First-principles data

r2SCAN+rVV10 predicts that a tetragonal HfO₂(100)/tetragonal GeO₂(110) junction has an interfacial work of separation of 1.62 J m⁻², a shortest interfacial contact distance of 1.79 Å and a dipole potential step across the interface of -2.82 eV.
hybrid DFT (HSE06) gives Te in place of Ge or Si at the interface of Si0.5Ge0.5 on Si(110) (1.19×10¹⁴ per cm²) (remark: the alloy is an ordered stand-in) an energy difference ΔE for Si-site substitution in bulk-like Si, measured from the main interface site of 0.04 eV, an E(Ge site, 1st atomic layer of Si₀.₅Ge₀.₅) − E(main interface site) of 0.00 eV, an energy for Ge-site substitution in the second Si₀.₅Ge₀.₅ atomic layer with respect to the main interfacial site of 0.02 eV and a dopant energy on the Ge sublattice deep inside Si₀.₅Ge₀.₅, relative to the primary interface site of -0.01 eV.
DFT (r2SCAN) predicts that La2CoRhN (space group P4/mmm) has a heat of formation of -0.8 eV per atom.
r2SCAN+rVV10 gives a Co substitutional on Ni in delta-Al₃Ni₂ (1 out of 18) a density of states within about 0.4 eV of the Fermi energy of 0.278 states/eV per atom.
r2SCAN+rVV10 predicts that TiNb2Se2S4 (space group R3m) has a mean Bader charge on titanium atoms of 1.63 e, a mean Bader charge on niobium atoms of 1.75 e, a mean Bader charge on selenium atoms of -0.80 e and a mean Bader charge on sulfur atoms of -0.88 e.
DFT (r2SCAN) gives CaAlSi2 (space group P-3m1) a Drude plasma frequency of 2.64 eV, an RMS Fermi velocity of 5.97 ×10⁵ m/s, a ρ·λ of 44.8 ×10⁻¹⁶ Ω m², a smallest intraband plasma frequency of 1.57 eV, a largest principal plasma frequency of 3.03 eV and a product of bulk resistivity and mean free path (ρ0λ) along the optimal axis of 35.7 ×10⁻¹⁶ Ω m².
DFT (r2SCAN) gives Tb4FeNi3C3 (space group Ama2) a mass per unit volume of 8.36 g/cm³, an energy above the lowest-energy combination of other phases of 91 meV atom⁻¹ and an electronic DOS g(EF) of 0.42 per eV per atom.
In the lab, C4H8Cl2N8Zn (P-1) shows a volume of 12.40 Å³/atom (diffraction). r2SCAN+rVV10 predicts that C₄H₈Cl₂N₈Zn (space group P1̄, triclinic) has a mean atomic volume of 12 A^3/atom.
r2SCAN+rVV10 gives C₄H₁₄Cl₄CuN₂ (space group P2₁/c, monoclinic) a calculated minimum vertical gap between the valence and conduction bands of 1.76 eV.
DFT (r2SCAN) gives SrMgH₄ (space group Cmc2₁, orthorhombic) a na of 1.957, a refractive index nb (E ∥ b) of 1.954 and a refractive index for light polarized along the c axis of 1.937.
DFT (r2SCAN) gives RbC4N5 (space group P21/c) a root-mean-square displacement of nitrogen atoms along a at 298 K of 0.199 Å, an rms vibrational amplitude of N in the b direction at 298 K of 0.187 Å and a N c-axis RMS displacement at 298 K of 0.241 Å.
r2SCAN + SOC gives p-type conduction in Mg₃HgTe₄ (space group P4̄3m, cubic) a maximum power factor divided by relaxation time at 300 K of 7.7 ×10¹⁰ W/(m K² s), a maximum power factor divided by relaxation time at 600 K of 23 ×10¹⁰ W/(m K² s) and a maximum power factor divided by relaxation time at 900 K of 40 ×10¹⁰ W/(m K² s).
r2SCAN+U gives LiCaPuO5 (space group C2/c) a mean atomic volume of 14 A^3/atom.
DFT (r2SCAN) gives La₂IrZnC (space group P4/mmm, tetragonal) a hyperbolic bandwidth of 0.00 eV and an average imaginary part of the interband relative permittivity (800–2500 nm) of 32.
DFT (r2SCAN) predicts that KCdAu₃(CN)₆ (space group P312, trigonal) has a K c-axis RMS displacement at 298 K of 0.188 Å, an rms displacement of K perpendicular to c at 298 K of 0.189 Å, a Cd c-axis RMS displacement at 298 K of 0.108 Å, an rms displacement of Cd perpendicular to c at 298 K of 0.165 Å, an Au c-axis RMS displacement at 298 K of 0.136 Å and an rms displacement of Au perpendicular to c at 298 K of 0.194 Å.
PBEsol+DMFT at 600 K with a fixed double counting gives WFe₄B₂P (space group I4/mcm, tetragonal) (double counting: fixed, bands: pbesol, kelvin: 600) a smaller of the magnetic-ion shares of the valence and conduction band edge states in DMFT, taken as 0 when no gap exists or a wide band sets it of 0.00 %.